First-principles data

1. L10 TiRh: optB88-vdW volume 15 Å³ per atom; vs experiment: volume 14.60 Å³/atom (diffraction)
2. tetragonal Rb5AuI4 (I4/mmm): r²SCAN+rVV10 distance to the next valence band 0.59 eV
3. antiperovskite Ca3BiN (Pm-3m): r²SCAN band edge's slope at 300 K (valence edge at a fixed lattice) -0.09 meV/K, band edge's zero point shift (valence edge at a fixed lattice) 9 meV, band edge's shift at 300 K (valence edge at a fixed lattice) -13 meV
4. orthorhombic Ag2MnSnSe4 (Pmn21), 300 K: r²SCAN+rVV10 lattice thermal conductivity within one 100 nm grain (a) 0.54 W/(m K), lattice thermal conductivity within one 100 nm grain (b) 0.33 W/(m K), lattice thermal conductivity within one 100 nm grain (c) 0.44 W/(m K)
5. Ba2BS6 (P21/c): r²SCAN+rVV10 energy above hull 6 meV/atom, cohesive energy 4.57 eV/atom, density 3.51 g/cm³
6. tetragonal Ti4NbCo (P4/mmm): r²SCAN magnetic moment 0.1 μB per atom
7. rhombohedral In6Al7 (R-3m), neutral V_Al defect (6-fold site), Al-rich limit, 26-atom supercell: MACE-MPA-0 (machine-learned potential) formation energy 0.3 eV
8. w-aluminium nitride, (Ca_Al–Li_Al) defect complex: PBE0 transition level above valence band (0/-2) 2.03 eV, transition level above valence band (-2/-3) 3.03 eV
9. monoclinic ordered CdGeAs0.5P1.5 (C2), uniaxial strain ∥ [100]: +2%: PBEsol lowest optical phonon at the zone centre (negative if imaginary) 55.36 cm⁻¹
10. monoclinic KNbOBr2Cl2 (C2): r²SCAN+rVV10 formation energy -1.9 eV per atom
11. Ga4SeSTe4 (Cm): r²SCAN (remark: doubtful) electron effective mass 0.31 electron masses
12. monoclinic GeSeS (P21/c), Se_i defect: r²SCAN+rVV10 with HSE06 band edges emission width at 300 K (electron capture at charge +1) 0.28 eV
13. orthorhombic LaZn2In (Pmma): SevenNet-l3i5 (machine-learned potential) (remark: without LO-TO splitting) highest zone-center phonon 173 cm⁻¹
14. orthorhombic NbMoCo (Fddd): r²SCAN volume 15 Å³ per atom
15. MnH2Br6 (C2/c): r²SCAN+U+rVV10 magnetisation 0.15 T
16. orthorhombic In3Ga3PAs5 (Pmm2): PET-OMAD-S (machine-learned potential) lowest optical phonon at the zone centre (negative if imaginary) 42.30 cm⁻¹
17. orthorhombic MgOs3B4 (Cmcm): r²SCAN nearest neighbours (B–B) 2.00 Å, nearest neighbours (Os–B) 2.17 Å, nearest neighbours (Mg–B) 2.61 Å
18. CaGa2Al2 (P4/nmm): r²SCAN formation energy -0.4 eV per atom
19. orthorhombic Pt3B (Imm2): r²SCAN width of hyperbolic range 0.00 eV, mean interband ε2 from 800 to 2500 nm 39
20. Y2IrPd3Ga4 (P-4m2), Si substituting for Ga (site 2 of 3), 1 in 12: r²SCAN lattice constant a 4.203 Å, lattice constant c 10.21 Å, mean distance from the doped site to its 4 nearest neighbours 2.426 Å, change in volume per atom -0.536 %
21. 1T-zirconium(IV) sulfide, Nb_Zr defect, at the chemical potential limit most favorable to the defect: r²SCAN+rVV10 with HSE06 band edges formation energy with Fermi level in mid gap 0.49 eV
22. MgCdTe2 (P-4m2), electrons: r²SCAN+SOC highest power factor over relaxation time (with a coefficient of at least 100 microvolt per K, 300 K) 1.6 ×10¹⁰ W/(m K² s), highest power factor over relaxation time (with a coefficient of at least 100 microvolt per K, 600 K) 4.3 ×10¹⁰ W/(m K² s), highest power factor over relaxation time (with a coefficient of at least 100 microvolt per K, 900 K) 15 ×10¹⁰ W/(m K² s)
23. orthorhombic Au2CuAl (Cmmm), constrained to the Pd2CuAl lattice: HSE06 density of states within about 0.2 eV of the Fermi level 0.218 states/eV per atom, mean Fermi velocity 12.20 10⁵ m/s
24. B2 nickel monosilicide(111), outermost layer a half-occupied layer of Si, subsurface Ni: r²SCAN surface energy 0.6 J/m²